Simulation summary

r2SCAN predicts that monoclinic SiO2 (silicon(IV) oxide) (space group P21/c, No. 14) (at T = 300 K) has a median phonon group velocity (heat-carrying modes) of 3.7 km/s.
LAK predicts that AlB2-type VB2 (space group P6/mmm) has an elastic constant C33 of 526 GPa, an elastic constant C44 of 236 GPa and an elastic constant C66 of 304 GPa.
r2SCAN gives monoclinic Ca9In3O2 (space group C2/m, No. 12) a volume of 25.8 Å³/atom.
DD-RSH-CAM gives the point defect W_Sb in monoclinic Li3SbO4 (lithium orthoantimonate) (space group P2/c, No. 13) an ε(+1/0) − E_v of 4.76 eV and an ε(0/-1) − E_v of 6.79 eV.
r2SCAN gives monoclinic Ti5NbC5 (space group C2/m, No. 12) a volume of 11.3 Å³/atom.
r2SCAN gives orthorhombic LaCoAl (space group Pbcm, No. 57) a La 5d projected DOS at the Fermi level (states/eV per La atom) of 0.53, a La 4f projected DOS at the Fermi level (states/eV per La atom) of 0.064, a Co 3d projected DOS at the Fermi level (states/eV per Co atom) of 0.68 and an Al 3p projected DOS at the Fermi level (states/eV per Al atom) of 0.30.
r2SCAN gives orthorhombic NbRh4Ga3 (space group Pmma, No. 51) an absorption cross section per particle volume (C_abs/V) for a small sphere immersed in water, 400 to 700 nm of 11 μm²/μm³ and an absorption cross section per particle volume (C_abs/V) for a small sphere immersed in water, 700 to 1350 nm of 5.1 μm²/μm³.
r2SCAN predicts that Ba3Ga2SnGe (space group Imm2) has a shear modulus of 23.2 GPa, an E-modulus of 56.9 GPa, a Poisson's ratio of 0.23, a ρ of 5.31 g/cm³, a bulk modulus of 34.8 GPa and a Ranganathan–Ostoja-Starzewski anisotropy index of 0.36.
r2SCAN gives NbNi5Cu2 (space group I4/mmm) an absorption cross section per particle volume (C_abs/V) for a small sphere immersed in water, 400 to 700 nm of 11 μm²/μm³ and an absorption cross section per particle volume (C_abs/V) for a small sphere immersed in water, 700 to 1350 nm of 2.9 μm²/μm³.
r2SCAN gives Nd2O2(CN2) (space group P-3m1) a root mean square atomic displacement (Nd, ∥ c, 298 K) of 0.075 Å, a 298 K rms displacement ⟨u_⊥c²⟩^(1/2) of neodymium atoms of 0.072 Å, a root mean square atomic displacement (C, ∥ c, 298 K) of 0.080 Å, a 298 K rms displacement ⟨u_⊥c²⟩^(1/2) of carbon atoms of 0.092 Å, a root mean square atomic displacement (O, ∥ c, 298 K) of 0.087 Å and a 298 K rms displacement ⟨u_⊥c²⟩^(1/2) of oxygen atoms of 0.082 Å.
r2SCAN gives ScCo3Ge2 (space group P6/mmm) an unscreened Drude plasma energy of 3.10 eV, a lowest bare plasma energy over all polarisations of 2.51 eV, a lowest bulk plasmon energy of 18.16 eV, a negative of the ratio of the real to the imaginary part of the permittivity at 633 nm of 0.15, a solar absorptance at zero transmittance of 44 % and a T_vis of a 10 nm film of 26 %.
r2SCAN+rVV10 gives Cu2CdSnSSe3 (space group Cm) (+3% uniaxial strain along [010]) a volume of 23.5 Å³/atom.
r2SCAN predicts that monoclinic InTaO4 (indium orthotantalate) (space group C2/m, No. 12) has a root mean square displacement (RMSD) of O along the crystallographic a axis at 298 K of 0.104 Å, a b-axis RMS displacement of O at 298 K of 0.094 Å and a root mean square atomic displacement (O, ∥ c, 298 K) of 0.090 Å.
r2SCAN predicts that tetragonal LaRu2Si2 (space group I4/mmm, No. 139) (elements: metals) has a ΔE for the lowest-energy site swap of two unlike atoms of 3.93 eV.
RPBE predicts that a (10-10) slab of hexagonal Zr2RuGa3 (space group P63/mmc, No. 194) has an O adsorption energy (RPBE) of -2.608 eV.
SCAN gives YNi2P2 (space group P4/nmm) a N(E) within ~0.2 eV of E_F of 0.318 states/eV per atom.
r2SCAN predicts that orthorhombic Cu2ZnF6 (space group Pnnm, No. 58) has a spacing between the uppermost valence band and the next one of like spin of 0.17 eV.
HSE06 predicts that O on Br's site in Sr2CuO2Br (space group R-3m) (remark: further charges may be stable) has an ε(0/-1) − E_v of 0.91 eV and an E_c − ε(0/-1) of 3.27 eV.
r2SCAN+rVV10 gives a (10-11) slab of trigonal CuScS2 (space group P3m1, No. 156) (remark: may be polar) a specific surface energy of 0.75 J/m².
r2SCAN gives a (100) slab of orthorhombic ordered Mg0.75Zn0.25S (space group Pmn21, No. 31) a specific surface energy of 0.60 J/m².
PBE predicts that CsCl-type LaAg has an isotropic modulus of rigidity of 14.2 GPa, an orientation-averaged Young's modulus of 39.1 GPa, an isotropic Poisson's ratio of 0.371, an elastic constant C11 of 60.7 GPa, an elastic constant C12 of 45.6 GPa and an elastic constant C13 of 45.6 GPa. In experiments on LaAg (Pm-3m), the C11 is 60.3 GPa (270 K, elastic constant measurement) and the C12 is 43.2 GPa (270 K, elastic constant measurement).
r2SCAN gives rhombohedral Ca2Mg3Ga (space group R-3m, No. 166) a shear modulus of 24.2 GPa, an E-modulus of 59.3 GPa, a Poisson's ratio of 0.22, a ρ of 2.40 g/cm³, a bulk modulus of 35.9 GPa and a Ranganathan–Ostoja-Starzewski anisotropy index of 0.40.
r2SCAN+rVV10 shifted to the HSE06 gap predicts that triclinic C17H15ClO5 (space group P-1, No. 2) has an optical absorption edge at 1 μm⁻¹ (direct transitions only) of 4.05 eV, a theoretical onset energy in excess of the band gap E_g of 0.80 eV, an optical absorption edge at 10 μm⁻¹ (direct transitions only) of 4.09 eV, a direct optical absorption coefficient α at λ = 589 nm of 0.00 per μm and an ideal PCE at 0.5 μm absorber thickness (direct transitions only) of 0.7 %.
r2SCAN gives monoclinic LaTa2O5N (space group P21, No. 4) a La 5d PDOS per atom integrated over occupied states of 1.1, a band center ε_5d − E_VBM of occupied La states of -3.43 eV, a La 4f PDOS per atom integrated over occupied states of 0.2, a band center ε_4f − E_VBM of occupied La states of -2.36 eV, a Ta 5d PDOS per atom integrated over occupied states of 2.4 and a band center ε_5d − E_VBM of occupied Ta states of -3.99 eV.
HSE06 gives the Si_Hf–O_i center in ordered Hf0.5Zr0.5O2 (space group Pc, No. 7) (alloy in an ordered configuration) an ε(+2/0) − E_v of 1.25 eV, an E_c − ε(+2/0) of 4.33 eV, an ε(0/-2) − E_v of 2.29 eV and an E_c − ε(0/-2) of 3.29 eV.
r2SCAN predicts that MgRh3Sn2 (space group Cmmm) has a B_0 of 163 GPa.
r2SCAN+U gives the neutral point defect Va_O in trirutile V2WO6 (Wyckoff position 8j (0.3, 0.3, 0.34), O-rich limit) a formation enthalpy of 5.38 eV.
r2SCAN gives rhombohedral Sc4Ru2PdCu (space group R-3m, No. 166) a ⟨ε_2^inter⟩ (800–2500 nm) of 41.
PBEsol gives orthorhombic Ni5Si2 (space group Cccm, No. 66) a shear modulus of 57 GPa and an E-modulus of 157 GPa.
r2SCAN predicts that orthorhombic CaLaCu4 (space group Immm, No. 71) has a real part of the relative permittivity at 633 nm of -9.2 and an imaginary part of the dielectric function at 633 nm of 10.
r2SCAN+U predicts that orthorhombic Rb2BaPuO5 (space group Immm, No. 71) has a maximum spin moment within an atomic sphere of 2.07 μB.
HISS predicts that orthorhombic AcLuTe3 (space group Cmcm, No. 63) has a theoretical direct band gap of 1.567 eV, a hole effective mass m_h* harmonically averaged over directions of 0.345 m_e, a Voigt–Reuss–Hill shear modulus of 26.16 GPa, a Hill-averaged Young's modulus of 67.18 GPa, a Poisson's ratio ν_H in the Hill approximation of 0.284 and a polycrystalline longitudinal sound velocity of 3.383 km/s.